DFT results

Pt6SnPb5 (No. 155), (0001) plane strained biaxially by -1.5% by GGA-PBEsol -> lowest optical phonon at the zone centre (negative if imaginary) 52.70 cm⁻¹
Ca2AgIn (No. 225) by HSE12s -> lowest optical phonon at the zone centre (negative if imaginary) 50.90 cm⁻¹
MgZnSeS (No. 1) by PET-MAD-S 1.6 (machine-learned potential) -> lowest optical phonon at the zone centre (negative if imaginary) 61.17 cm⁻¹
CdMgS2 (No. 31) by GGA-PBEsol -> lowest optical phonon at the zone centre (negative if imaginary) 49.73 cm⁻¹, mean electronic relative permittivity 5.058, long-wavelength refractive index (mean over directions) 2.249
Zr4SnPN2 (No. 187) by HSE -> lowest optical phonon at the zone centre (negative if imaginary) 80.68 cm⁻¹
HfZr2Au (No. 123) by r²SCAN -> lowest optical phonon at the zone centre (negative if imaginary) 71.85 cm⁻¹
C12H6Se6 (No. 15) by rVV10 -> lowest optical phonon at the zone centre (negative if imaginary) 30.63 cm⁻¹
Si4C3Ge (No. 25), at 3 GPa by SevenNet-0 (machine-learned potential) -> lowest optical phonon at the zone centre (negative if imaginary) 110.7 cm⁻¹
InGa4Sb5 (Imm2) by r²SCAN -> lowest optical phonon at the zone centre (negative if imaginary) 42.61 cm⁻¹, mean lattice thermal conductivity at 300 K 16.02 W/(m K), mean lattice thermal conductivity at 300 K with a single isotope of each element 16.21 W/(m K); vs expt.: Ga0.8In0.2Sb (alloy, F-43m): thermal conductivity = 0.068 W/(cm K), or 6.8 W/(m K) (polycrystal, 300 K)
Ag4Au2TaNbS8 (P-4m2), -3% biaxial strain in the (001) plane by SevenNet-0+D3(BJ) (machine-learned potential) -> lowest optical phonon at the zone centre (negative if imaginary) -42.34 cm⁻¹
rock-salt InP (Fm-3m), -0.75% uniaxial strain along [111] by HSE -> lowest optical phonon at the zone centre (negative if imaginary) 153.1 cm⁻¹
Y2BiO2 (No. 139), ε_[100] = +4.5%, uniaxial by HSE -> lowest optical phonon at the zone centre (negative if imaginary) 55.36 cm⁻¹
SrPd2ZnAl (No. 119) by PET-OMat-S (machine-learned potential) -> lowest optical phonon at the zone centre (negative if imaginary) 82.99 cm⁻¹
MgHgS2 (No. 115) by r²SCAN -> lowest optical phonon at the zone centre (negative if imaginary) 51.75 cm⁻¹
NbCu (P4/mmm) by PET-MAD-S 1.6 (machine-learned potential) -> lowest optical phonon at the zone centre (negative if imaginary) 178.8 cm⁻¹
2H-YCuO2 (No. 194) by PET-OMat-S+D3(BJ) (machine-learned potential) -> lowest optical phonon at the zone centre (negative if imaginary) 63.50 cm⁻¹, mean lattice thermal conductivity at 300 K 16.94 W/(m K), lattice thermal conductivity across the c axis at 300 K 15.24 W/(m K), lattice thermal conductivity along the c axis at 300 K 20.32 W/(m K), mean lattice thermal conductivity at 300 K with a single isotope of each element 17.08 W/(m K)
TaNiCu4 (No. 216) by GGA-PBEsol -> lowest optical phonon at the zone centre (negative if imaginary) 86.04 cm⁻¹
MgHfPd2 (No. 225) by HSE12+SOC -> lowest optical phonon at the zone centre (negative if imaginary) 97.45 cm⁻¹
yttrium monoaluminate (No. 62), +2.4% uniaxial deformation along [100], cell otherwise fixed by r²SCAN -> lowest optical phonon at the zone centre (negative if imaginary) 127.4 cm⁻¹, mean electronic relative permittivity 3.833, long-wavelength refractive index (mean over directions) 1.958; vs expt.: unstrained YAlO3 (Pnma): refractive index = 1.95 (single crystal, at 370 nm, Ce-activated); unstrained YAlO3 (orthorhombic distorted perovskite (Pbnm), Pnma): electronic permittivity = 3.7 (single crystal, along c, 300 K, spectroscopic ellipsometry)
SrCaCdAsSb (Cmc21), +2% uniaxial strain along [100] by HSE -> lowest optical phonon at the zone centre (negative if imaginary) 50.23 cm⁻¹
Ca2TaNO3 (Cmcm), on the lattice of Sr2TaNO3 by SevenNet-0 (machine-learned potential) -> lowest optical phonon at the zone centre (negative if imaginary) -146.1 cm⁻¹
NbIrTiAl (No. 216) by HSE (remark: not the ground state) -> lowest optical phonon at the zone centre (negative if imaginary) 169.9 cm⁻¹
LaGe5 (No. 71), (100) plane strained biaxially by +2.25% by PET-OMat-S (machine-learned potential) -> lowest optical phonon at the zone centre (negative if imaginary) 55.23 cm⁻¹
TiPdAu (No. 107) by PET-OMAD-S (machine-learned potential) -> lowest optical phonon at the zone centre (negative if imaginary) 136.7 cm⁻¹